crystal & space group & system & theory & remark & result & experiment \\
\hline
monoclinic Cs$_{2}$NiTe$_{2}$ & C2, #5 & - & r2SCAN+rVV10 & - & computed band gap 0.4 eV & - \\
RbBeTiS3 & Cmcm & - & r2SCAN meta-GGA & - & nearest neighbours (Be–S) 2.09 Å; nearest neighbours (Ti–S) 2.50 Å; nearest neighbours (Rb–S) 3.31 Å & - \\
KSbS2 & C2/c & - & HSE06 hybrid DFT & - & computed band gap 2.2 eV & band gap = 1.67 eV (polycrystal, 300 K, database entry flagged as not calculated) \\
tetragonal Al$_{2}$CoLaMg & P4/mmm, #123 & - & HSE06 hybrid DFT & - & density of states within about 0.4 eV of the Fermi level 0.270 states/eV per atom & - \\
Na3U2PuS6 & C2/m & - & r2SCAN meta-GGA & - & nearest neighbours (U–S) 2.81 Å; nearest neighbours (Pu–S) 2.83 Å; nearest neighbours (Na–S) 2.93 Å & - \\
triclinic BGe$_{11}$Mn$_{11}$O$_{36}$Y & P1, #1 & - & HSE06 hybrid DFT & - & volume 12 Å³ per atom & - \\
monoclinic GeSSe & Pc, #7 & - & TM & doubtful: it includes the strain energy of another functional's geometry & formation energy -0.4 eV per atom & - \\
trigonal SSe$_{3}$SnTa & P3m1, #156 & - & r2SCAN+D3(BJ)-ATM & - & density of states within about 0.2 eV of the Fermi level 0.365 states/eV per atom & - \\
CF on WSi2N4 & - & - & r2SCAN+rVV10 & - & binding energy 18.7 meV/Å²; spacing 2.91 Å & - \\
rhombohedral Mo$_{3}$Nb$_{3}$SiSn & R3, #146 & - & r2SCAN meta-GGA & - & electrons per atom (filled shells, Nb 4d) 4.3; band centre from the Fermi level (filled shells, Nb 4d) -2.36 eV; electrons per atom (filled shells, Mo 4d) 5.3; band centre from the Fermi level (filled shells, Mo 4d) -2.32 eV; electrons per atom (filled shells, Sn 5s) 1.1; band centre from the Fermi level (filled shells, Sn 5s) -8.90 eV & - \\
tetragonal Al$_{9}$CaIr$_{2}$ & I4$_{1}$/amd, #141 & - & r2SCAN meta-GGA & - & plasma frequency 2.58 eV; rms Fermi velocity 3.37 ×10⁵ m/s; resistivity times mean free path 27.3 ×10⁻¹⁶ Ω m²; lowest plasma frequency 2.14 eV; highest plasma frequency 3.29 eV; resistivity times mean free path along best axis 17.6 ×10⁻¹⁶ Ω m² & - \\
ScCrOSe2 & Pnma & - & r2SCANh & - & band gap by r2SCANh 1.48 eV; excess of the least direct gap over the band gap by r2SCANh 0.38 eV & - \\
amorphous B80Si20 at 2.431 g/cm³ & - & - & r2SCAN+rVV10 & a learned potential made the glass & Young's modulus 261.162 GPa; mean coordination 5.483; mean bond length 1.882 Å; formation energy 0.271 eV/atom; pressure -2.116 GPa & - \\
monoclinic CrF$_{5}$Zn & P2$_{1}$/c, #14 & - & r2SCAN+U & - & nearest neighbours (Cr–F) 1.88 Å; nearest neighbours (Zn–F) 1.91 Å & - \\
trigonal I$_{2}$PZr$_{2}$ & P$\bar{3}$m1, #164 & - & r2SCAN+rVV10 & - & interband ε2 (0.5 eV) 5.1; interband ε2 (0.75 eV) 8.0; interband ε2 (1 eV) 6.7; interband ε2 (1.25 eV) 5.2; interband ε2 (1.5 eV) 4.7; interband ε2 (2 eV) 4.2 & - \\
cubic Ca$_{6}$HfO$_{8}$ & Fm$\bar{3}$m, #225 & native hafnium interstitial & DD-RSH-CAM & further charges may be stable & transition level above valence band (0/-1) 7.32 eV; transition level below conduction band (0/-1) 0.45 eV; transition level above valence band (-1/-3) 7.60 eV; transition level below conduction band (-1/-3) 0.17 eV & - \\
α-quartz O$_{2}$Si & P3$_{2}$21, #154 & magnesium substitutional on silicon complexed with the fluorine interstitial & HSE06 hybrid DFT & Mg_Si–F_i(+1) can rearrange into a lower defect; the host may rearrange around Mg_Si–F_i(+1); Mg_Si–F_i can rearrange into a lower defect & net spin moment (charge +1) 0 μB & - \\
rhombohedral Ag$_{3}$Bi$_{3}$Se$_{8}$Sn & R$\bar{3}$m, #166 & n-type carriers & r2SCAN with spin–orbit coupling & The undoped crystal's own electrons and holes change the coefficient by 10 μV/K or more up to 10¹⁹ per cm³ at 300 K, up to 10²⁰ at 600 K and up to 10²⁰ at 900 K, and the second set's often at heavier doping and lower temperature too. Those values, of which some even have their sign reversed, hang on the gap, and on giving electrons and holes the same relaxation time. r2SCAN usually makes a gap too narrow. HSE06 gives these bands a gap of 0.45 eV & highest power factor over relaxation time (300 K) 6.8 ×10¹⁰ W/(m K² s); highest power factor over relaxation time (600 K) 17 ×10¹⁰ W/(m K² s); highest power factor over relaxation time (900 K) 24 ×10¹⁰ W/(m K² s) & - \\
WFePt2 & Pmmm & - & r2SCAN meta-GGA & - & plasma frequency 4.46 eV; rms Fermi velocity 4.51 ×10⁵ m/s; resistivity times mean free path 12.2 ×10⁻¹⁶ Ω m²; lowest plasma frequency 2.87 eV; highest plasma frequency 5.61 eV; resistivity times mean free path along best axis 8.74 ×10⁻¹⁶ Ω m² & - \\
orthorhombic GaYZn & Imm2, #44 & - & r2SCAN meta-GGA & - & field gradient Vzz (Zn) 5.35 ×10²¹ V/m²; field gradient's asymmetry (Zn) 0.01; quadrupole coupling size (Zn) 15.8 MHz; highest NQR line (Zn) 4.73 MHz; field gradient Vzz (Ga) 7.18 ×10²¹ V/m²; field gradient's asymmetry (Ga) 0.02 & - \\
orthorhombic B$_{6}$ScTa$_{4}$ & Cmmm, #65 & - & r2SCAN meta-GGA & - & plasma frequency 3.73 eV; rms Fermi velocity 5.88 ×10⁵ m/s; resistivity times mean free path 22.0 ×10⁻¹⁶ Ω m²; lowest plasma frequency 2.88 eV; highest plasma frequency 4.80 eV; resistivity times mean free path along best axis 14.0 ×10⁻¹⁶ Ω m² & - \\
BaMg2IrIn & P4/mmm & - & r2SCAN meta-GGA & - & unscreened plasma energy of free electrons 3.05 eV; lowest plasmon 10.23 eV; sunlight absorbed by an opaque piece 59 %; daylight through a 10 nm film 28 %; width of hyperbolic range 0.00 eV; mean interband ε2 from 800 to 2500 nm 7.2 & - \\
tetragonal AlAu$_{2}$BaGa & I$\bar{4}$m2, #119 & neutral aluminum-on-barium antisite defect, 25-atom cell, from the pure elements & MACE-MPA-0 (machine-learned potential) & - & formation energy 2.6 eV & - \\
UPS & P4/nmm & - & r2SCAN meta-GGA & - & shear modulus 59.3 GPa; Young's modulus 147 GPa; Poisson ratio 0.24; density 8.33 g/cm³; hydrostatic bulk modulus 92.7 GPa; universal anisotropy index 0.12 & - \\
Bi₃AlSb₂O₁₁ & No. 7 & - & r2SCAN meta-GGA & - & r2SCAN gap without the coupling 3.46 eV & - \\
amorphous Al$_{0.74}$Si$_{0.26}$O$_{1.375}$N$_{0.17}$ & - & - & r2SCAN+rVV10 & a learned potential made the glass; this method failed its lab check; its conductivities tend to be low & Allen-Feldman thermal conductivity at 300 K 1.33 W/(m K); thermal diffusivity at 300 K 0.580 mm²/s & - \\
orthorhombic TaTiW$_{4}$ & Cmmm, #65 & - & TM & - & density of states within about 0.2 eV of the Fermi level 0.702 states/eV per atom & - \\
monoclinic SeTa$_{2}$Te$_{2}$ & C2/m, #12 & - & r2SCAN+rVV10 & - & elastic constant (C44) 61.1 GPa; elastic constant (C55) 9.3 GPa; elastic constant (C66) 16.8 GPa; elastic constant (C15) 2.4 GPa; elastic constant (C35) -7.8 GPa & - \\
Tm contact to InAs(001) & - & - & r2SCAN with HSE06 band edges & this method failed a lab check: a barrier's change between two contacts on one III–V crystal; this method failed a lab check: a barrier's change between two nitrides or other such compounds on Si or Ge; 4f levels left out & electron barrier -0.315 eV; hole barrier 0.565 eV & - \\
Cs₃Rb₄KF₈ & R3̄m, No. 166 & - & r2SCAN meta-GGA & - & formation energy -2.9 eV per atom & - \\
orthorhombic Mg$_{4}$PbSe$_{5}$ & Imm2, #44 & on the lattice of PbCd4Se5 & r2SCAN meta-GGA & - & lowest optical phonon at the zone centre (negative if imaginary) 35.21 cm⁻¹; mean electronic relative permittivity 4.899; long-wavelength refractive index (mean over directions) 2.213 & - \\
tetragonal Co$_{2}$FeTi$_{3}$ & P4/mmm, #123 & - & r2SCAN meta-GGA & - & elastic constant (C11) 272 GPa; elastic constant (C12) 85.6 GPa; elastic constant (C13) 87.2 GPa; elastic constant (C33) 281 GPa; elastic constant (C44) 84.4 GPa; elastic constant (C66) 84.9 GPa & - \\